Crystal  Space group  Case  Functional  Remark  Result  lab value
CaMo2O7  P2_1, #4  -  DFT (r2SCAN)  -  dominant Raman mode frequency 969 cm^-1; integrated intensity of the strongest Raman line as a percentage of the total 14; Raman efficiency dS/dΩ of the most intense line 88 ×10⁻⁹ per cm per sr; Raman scattering efficiency dS/dΩ summed over all modes 620 ×10⁻⁹ per cm per sr; orientationally averaged clamped-ion permittivity 2.78  -
C7H3N2NaO6  P3121  -  r2SCAN+rVV10  -  vibrational contribution to the free energy at 50 K 157 meV/atom; vibrational contribution to the free energy at 100 K 155 meV/atom; vibrational contribution to the free energy at 200 K 148 meV/atom; vibrational contribution to the free energy at 298 K 136 meV/atom; vibrational contribution to the free energy at 600 K 75 meV/atom; vibrational contribution to the free energy at 1000 K -47 meV/atom  -
Tl2Te3O7  P-1, #2  -  r2SCANh  -  calculated direct band gap 3.82 eV; calculated Eg (with SOC) 3.63 eV; mass density 6.79 g cm⁻³; E_compound − E_competing phases -1 meV/atom  -
I41/amd ZrSiO4(100) on P21/c Ag2SiS3(10-1)  -  -  r2SCAN+rVV10 with HSE06 band edges  -  VBO (ZrSiO4 relative to Ag2SiS3) -3.38 eV; CBO (ZrSiO4 relative to Ag2SiS3) 0.601 eV  -
MgS  R3m  -  DFT (r2SCAN)  -  maximum Pockels coefficient r_max 0.72 pm/V; max. electro-optic FOM (n³r) 5.28 pm/V; largest n³r divided by the dielectric constant along the field 0.83 pm/V  -
CaCrO(AsO4)  C2/c, #15  T = 300 K  r2SCAN+U  -  a-axis phonon thermal conductivity κph 4.5 W/m-K; phonon thermal conductivity along b 4.2 W/m-K; phonon thermal conductivity parallel to c 4.7 W/m-K  -
BaLaAgSe3  Cmcm  -  r2SCAN and r2SCAN+rVV10  -  total (electronic + ionic) dielectric constant 14.5  -
ZrTi2AgN  P4/mmm, #123  -  DFT (r2SCAN)  -  DOS at EF 0.43 per eV per atom  -
LuZrFe8B2  P6/mmm  -  DFT (r2SCAN)  -  largest local moment 2.75 Bohr magnetons; spontaneous magnetization 1.27 T; spin polarization ratio at the Fermi energy (absolute value) 17 %; energy by which FM order is favored over the best competing order 15 meV per magnetic atom  -
K3TbCl6  P2_1/c, #14  -  r2SCAN+rVV10  -  formation energy from the elements -2.50 eV per atom  -
VZnGa2  P4/mmm, #123  -  MACE-MPA-0 (machine-learned potential)  -  bulk modulus K 104 GPa  -
InAlI4  P21/m  -  r2SCAN+rVV10  -  In-site Vzz 2.40 ×10²¹ V/m²; asymmetry parameter of the electric field gradient at In 0.86; magnitude of CQ(In) 44.8 MHz; In NQR frequency ν_NQR (highest line) 7.00 MHz  -
Ga2SiS  I-42d, #122  +2% [100] uniaxial strain  hybrid DFT (HSE06)  -  V/N 21.9 Å³/atom  -
BaCa2GeBr8  P2/m  -  r2SCAN+rVV10 shifted to the HSE06 gap  -  n(589 nm) nearly ⊥ ab 1.98; 589 nm refractive index along an indicatrix axis inclined at 6° to a 1.99; nb(589 nm) 1.99  -
NiAu  P4/nmm  -  DFT (r2SCAN)  -  partial DOS of Ni 3d states at EF per eV and Ni atom 0.98; partial DOS of Au 5d states at EF per eV and Au atom 0.11  -
WMn2Ge  P4/mmm  -  MACE-MPA-0 (machine-learned potential)  -  isotropic shear modulus μ (Hill approximation) 69.85 GPa; Hill-averaged Young's modulus 181.8 GPa; elastic tensor component C11 183.3 GPa; elastic tensor component C12 126.8 GPa; elastic tensor component C13 114.3 GPa; elastic tensor component C33 327.5 GPa  -
BaInGa2  Pnma  -  DFT (r2SCAN)  -  free-carrier plasma energy without interband screening 3.03 eV; minimum unscreened plasma energy over polarizations 2.32 eV; lowest plasmon frequency 10.97 eV; percentage of solar radiation absorbed by an opaque slab 44 %; fraction of daylight transmitted by a 10-nm-thick film 20 %; width of the photon-energy range with hyperbolic dispersion 0.00 eV  -
Cd4BeTe5  P3m1, #156  -  r2SCAN+rVV10  -  shear elastic modulus 14 GPa; E 39 GPa  -
Ti3MoC3  Cmcm, #63  -  DFT (r2SCAN)  -  ħω_p (r²SCAN) 2.98 eV; r2SCAN resistivity of a square wire of width 8 nm at room temperature 48.9 uOhm cm; electrical resistivity due to phonon scattering at 77 K, calculated with Ziman's formula and the r2SCAN functional 3.85 uOhm cm; r2SCAN Drude scattering time τ at room temperature 13.8 fs; r2SCAN phonon-limited TCR at room temperature 0.446 % per K; resistivity anisotropy ρ_max/ρ_min 1.53  -
Ca2SnO4(101)/GdVO4(110)  -  -  r2SCAN+rVV10  -  work of separation per unit area 1.21 J/m²; shortest film–substrate distance 2.23 Å; dipole potential step across the interface -1.88 eV  -
ScGaNb2O8  P-1  +1.5% biaxial strain in the (010) plane  DFT (r2SCAN)  -  calculated band gap 3.61 eV  -
Ti5RhGa2  I4/mmm, #139  -  DFT (r2SCAN)  -  3d orbital population per Ti atom (occupied states) 2.9; occupied Ti 3d band center relative to the Fermi level -1.56 eV; 4d orbital population per Rh atom (occupied states) 8.2; occupied Rh 4d band center relative to the Fermi level -3.55 eV; 4s orbital population per Ga atom (occupied states) 1.2; occupied Ga 4s band center relative to the Fermi level -7.02 eV  -
GeSbTe  Pnna  -  r2SCAN and r2SCAN+rVV10  -  frequency of the highest polar LO mode 263 cm^-1  -
3R beta-CuCNS  R3m, #160  +1% [11-20] uniaxial strain  DFT (r2SCAN)  without LO-TO splitting  maximum zone-center phonon frequency (no LO-TO splitting) 2200 cm^-1  unstrained CuCNS (3-layer polytype, R3m): highest zone-centre phonon = 2173 cm⁻¹ (powder, Raman)
WV2MoSe8  Cm  -2.4% biaxial strain in the (100) plane, other dimensions held  rev-vdW-DF2  -  calculated band gap 0.00 eV  -
CrPdP  P-62m, #189  -  DFT (r2SCAN)  -  net magnetization 1.06 Bohr magnetons per atom  -
tetragonal scheelite BiVO4  I41/a  V on Bi's site  DD-RSH-CAM  -  (+1/0) charge transition level below the CBM 2.85 eV; (0/−1) charge transition level above the VBM 3.11 eV  -
ZnIBr  Ima2, #46  -  r2SCAN+rVV10  -  me*[100] 0.47 mₑ; effective mass of electrons along the crystallographic b axis 0.66 mₑ; c-axis electron effective mass 0.78 mₑ  -
ordered SrMg2.5Zn2.5  Pmmm, #47  -  DFT (r2SCAN)  -  3d orbital population per Zn atom (occupied states) 10; occupied Zn 3d band center relative to the Fermi level -7.27 eV  -
NaHf2Te3  P-6m2  -  DFT (r2SCAN)  -  mass density 8.04 g cm⁻³; atomization energy per atom 4.27 eV per atom; density of states at the Fermi energy 0.651 per eV per atom  -
ordered BaS0.25Se0.75  R-3m, #166  lattice parameters set to Pb4SSe3 values  PET-MAD-S 1.6 (machine-learned potential)  -  lowest optical-branch frequency at the BZ center (negative for an imaginary mode) 71.68 cm^-1  -
ordered In2Se2.5S0.5  Imma, #74  -  r2SCAN+rVV10  -  formation energy from the elements -0.68 eV per atom  -